DFT results

Task: estimate the PBEsol result for the Ba2PdGe (11-20) surface (space group R3m) (d_slab = 6.7 Å).
Answer: theoretical energy band gap 0.0 eV

Task: estimate the HSE06 result for K2Cu3(SeO3)4 (space group P-1).
Answer: theoretical energy band gap 3.6 eV

Q: What does HSE06 give for NaFe2Mo2O8(OH)·H2O (space group Cm)?
A: The theoretical energy band gap is 2.2 eV.

Task: estimate the r²SCAN result for stannite Cu2HgGeS4 (space group I-42m) (uniaxial strain ε = -2% along [100]).
Answer: theoretical energy band gap 0.3 eV
In experiments on unstrained Cu2HgGeS4 (high-temperature orthorhombic, Pmn21), the band gap is 1.6 eV.

Q: What does HSE06 give for K2MgGeSe4 (space group I-42m) ((110)-plane biaxial strain: +2.4%)?
A: The theoretical energy band gap is 2.9 eV.

Q: What does PBEsol give for HgMg2S2Te (space group P3m1)?
A: The theoretical energy band gap is 0.0 eV.

Q: What does r²SCAN give for UB2 (space group P6/mmm)?
A: The theoretical energy band gap is 0.0 eV.
Experimentally, UB2 (P6/mmm) has a band gap of 0 eV (a metal, no gap).

Q: What does r²SCAN give for FeRh4PdGa2 (space group P4/mmm)?
A: The theoretical energy band gap is 0.0 eV.